With r2SCAN, we obtain for TiVFe4Si2 (space group R-3m) a calculated energy gap of 0.0 eV.

With r²SCAN with HSE06's shift, we obtain for melt-quenched amorphous Ta16Si9.1La4.7Hf1.6O68.6 (remark: a learned potential made the glass) a calculated optical band gap (Tauc) of 4.979 eV and a n(633 nm) of 1.901.

With r2SCAN, we obtain for Gd(IO3)3 (space group P21/c) a stiffness coefficient c46 of 0.0 GPa.

Calculations on Cu2MgSnSe4 (space group I-4) with r²SCAN shifted to the HSE06 gap yield an ordinary refractive index at 589 nm of 3.18 and a refractive index nc at 589 nm of 3.29.

Calculations on Y6Sn2SbTe3 (space group C2/m) with r²SCAN+rVV10 yield a density of states at the Fermi level of 0.20 per eV per atom.

Experiment gives CrSi2 (P6222) a linear thermal expansion coefficient of 9.2 10⁻⁶/K (in the basal plane, 293 to 873 K) and a linear thermal expansion coefficient of 7.4 10⁻⁶/K (along c, 293 to 873 K). Calculations on C40 CrSi2 with r2SCAN yield a thermal expansion coefficient along the a axis at 300 K of 8.0 10⁻⁶/K, a linear thermal expansion coefficient αb at 300 K of 8.0 10⁻⁶/K and an αc(300 K) of 6.5 10⁻⁶/K.

With optPBE-vdW, we obtain for Ga4P3As (space group Amm2) an E_f of -0.4 eV atom⁻¹.

With r2SCAN, we obtain for ThPSe (space group P4/nmm) a Fermi-level density of states g(EF) in the presence of SOC of 0.19 per eV per atom.

Calculations on CoCl3 (space group R-3) with r²SCAN+rVV10 yield a median energy of optical transitions of 4.000 eV and a relative total energy (C2/m phase taken as zero) of 0.65 meV per atom.

Calculations on the H interstitial in CaMg3GeN4 (space group Cm) with r²SCAN with HSE06 band edges (remark: further charges may be stable) yield an ε(+/-) − Ev of 2.03 eV and an Ec − ε(+/-) of 0.29 eV.

With r²SCAN+rVV10, we obtain for MoSe2 monolayer contacted by Cu(110) a rigid work of separation of 0.993 J/m², an interlayer spacing at the contact of 2.29 angstrom and a contact work function of 4.47 eV.

With HSE06, we obtain for Zn3Mn2O7 (space group Cmc21) a calculated energy gap of 2.0 eV.

Calculations on LaIr2In9 (space group P6/mmm) with MACE-MPA-0 (machine-learned potential) yield a Voigt–Reuss–Hill shear modulus of 18.02 GPa, a VRH Young's modulus of 49.64 GPa, an elastic tensor component C11 of 99.61 GPa, an elastic tensor component C12 of 74.89 GPa, an elastic tensor component C13 of 51.45 GPa and an elastic tensor component C33 of 73.75 GPa.

With r²SCAN+rVV10, we obtain for Nb2NiSe2S4 (space group C2/m) (600 K) a lattice heat conductivity of 7.9 W m-1 K-1, a lattice thermal conductivity κl in the absence of isotopic disorder of 8.0 W m-1 K-1, a κph with boundary scattering for 100 nm grains of 5.2 W m-1 K-1, a thermal diffusivity due to phonons of 3.9 mm²/s, a constant-volume heat capacity of 2.03 MJ/(m³ K) and a heat-capacity-weighted anharmonic linewidth-to-frequency ratio in percent of 1.6.

With Meep, on r²SCAN, we obtain for MnB4 (space group P42/nmc) a WGP ER (λ = 365 nm) of 44.4 dB and a WGP transmittance at 365 nm of 50 %.

With r²SCAN, against HSE06's band edges, we obtain for Ga-site Fe in Mg2GaPN4 (space group Pmn21) an EC − ED of 3.65 eV, a depth of the deepest Fe level of 1.37 eV and an acceptor level above the VBM of 2.68 eV.

Calculations on CrNpMoO6 (space group P-31c) with r²SCAN+U yield an E_f of -2.5 eV atom⁻¹.

With r2SCAN, we obtain for Ca3CoIn3Sn2 (space group P-62m) (remark: With all its spins parallel, the crystal lies 80 meV per spin above this order in r2SCAN, which is far less than in the model. So its spins don't follow the model, and none of these values can be relied on) an average Co spin magnetic moment within the atomic sphere of 1.37 μB.

With r2SCAN, we obtain for a Ho contact on BeTe(001) an interfacial energy per unit area (γ_int) of -1.21 J/m².

With r²SCAN with the gap of HSE06, with independent particles, we obtain for La2FeAlO6 (space group R-3) an imaginary part of the film's refractive index at 193 nm of 0.34 and an index of refraction of the film at 193 nm of 2.38.

Calculations on O on N's site in Zn2SnSiN4 (space group Pmn21) (site 2a at 0 0.68 0.33) with HSE06 yield an ε(+/0) − Ev of 2.52 eV and an Ec − ε(+/0) of 0.03 eV.

Calculations on NaLi2Co(CO3)(PO4) (space group P21) with r²SCAN+U shifted to the HSE06 gap yield a static index of refraction (electronic only) of 1.62, an ε_inf of 2.62, a refractive index n (λ = 589 nm) of 1.63, a long-wavelength Δn of 0.082, a Δn at 589 nm of 0.086 and a νd of 61.

Measurements on As2O5 (P212121) find a = 4.626, b = 8.449, c = 8.646 Å (diffraction, on the paper's own axes). With r2SCAN, we obtain for orthorhombic As2O5 a lattice parameter along the a axis of 4.650 angstrom, a unit-cell edge length b of 8.471 angstrom and a cell length c of 8.716 angstrom.

Calculations on the (111) surface of Ba2BiCdO6 (space group Fm-3m) with r2SCAN yield a surface formation energy of 0.4 J/m².

Calculations on La3AsTe2 (space group Immm) with HSE06 yield a calculated fundamental gap including spin–orbit effects of 0.00 eV.

With HSE06 with spin–orbit coupling, we obtain for BiSnBS4 (space group P21) an intrinsic thermopower along the most conductive direction at 900 K of 808 μV K⁻¹, a thermopower S at 900 K (undoped, direction of second-highest electrical conductivity) of -408 μV K⁻¹ and an intrinsic Seebeck coefficient along the least conductive principal axis at 900 K of -479 μV K⁻¹.

With r2SCAN, we obtain for KTlPb (space group P4/nmm) a calculated energy gap of 0.0 eV.

Calculations on Pd2B (space group Pnnm) (uniaxially strained by -1% along [001]) with HSEsol yield a wavenumber of the lowest-lying optical phonon at the Brillouin zone centre (negative if imaginary) of 106.6 cm-1.

Calculations on LiRu3C (space group Pm-3m) with AM05 yield a density of states within about 0.2 eV of the Fermi energy of 1.263 states/eV per atom.

Calculations on mobile electrons in Mg3V2O8 (space group Cmce) with r²SCAN with spin–orbit coupling (remark: The electrons are so heavy that they may hop rather than move in bands, which the calculation assumes) yield a Seebeck coefficient (1e+18 cm⁻³ doping, 300 K) of -749 μV K⁻¹, a Seebeck coefficient (1e+19 cm⁻³ doping, 300 K) of -550 μV K⁻¹, a Seebeck coefficient (1e+20 cm⁻³ doping, 300 K) of -353 μV K⁻¹ and a Seebeck coefficient (1e+21 cm⁻³ doping, 300 K) of -164 μV K⁻¹.

With r2SCAN, we obtain for PtCu6Zn (space group P4/mmm) an incompressibility of 170 GPa.

Calculations on TiNb3C3 (space group R3m) with HSE06 yield an E_f of -0.7 eV atom⁻¹.